In experiments on NiZr2 (I4/mcm), the volume is 18.47 Å³/atom (diffraction). C16 NiZr$_{2}$ was studied in BLYP, where its cell volume per atom equals 19.2 Å3/atom.
Within G₀W₀@PBEsol, La$_{4}$ZrN$_{4}$ (lanthanum zirconium nitride) (space group R-3m, No. 166) (start: PBEsol) is found to have an excited-electron lifetime at 2 eV from one-shot GW on top of PBEsol of 5.1 fs, an electron inelastic mean free path at 2 eV (G0W0 on top of PBEsol) of 0.6 nm, a hole lifetime at 2 eV (G0W0 on PBEsol) of 16.4 fs, a hole inelastic mean free path at 2 eV (G0W0 on top of PBEsol) of 1.73 nm and an electron inelastic mean free path at 5 eV (G0W0 on top of PBEsol) of 0.3 nm.
intermetallic Y$_{4}$Fe$_{3}$In$_{16}$ (space group P4/mmm, No. 123) was studied in DFT-r2SCAN, where its shortest Fe–In bond length equals 2.57 Å, its shortest In–In distance equals 2.94 Å and its shortest Y–In bond length equals 3.27 Å.
Y2CuIn (space group P4/mmm) was studied in DFT-r2SCAN, where its λ at the reflectance dip equals 480 nm and its R$_{min}$ at the reflectivity dip equals 48 %.
Within DFT-r2SCAN, CaMg$_{3}$O$_{4}$ (calcium magnesium oxide) (space group Pmmm, No. 47) is found to have a phonon free energy at 50 K of 66 meV/atom, a phonon free energy at 100 K of 65 meV/atom, a phonon free energy at 200 K of 59 meV/atom, a phonon free energy at 298 K of 46 meV/atom, a phonon free energy at 600 K of -31 meV/atom and a phonon free energy at 1000 K of -190 meV/atom.
Within DFT-HSE06, α-yttrium dicarbide (under uniaxial strain of -1% in the [110] direction) is found to have a lowest optical phonon frequency at Γ (imaginary shown as negative) of 326.4 1/cm.
intermetallic Mn$_{3}$Pt$_{12}$Al (space group P4/mmm, No. 123) was studied in r2SCAN + spin-orbit coupling, where its spin magnetisation equals 0.68 T.
HfSnO4 (space group P2/c) was studied in DD-r2SCANH with spin-orbit coupling, where its calculated E$_{g}$ equals 6.28 eV.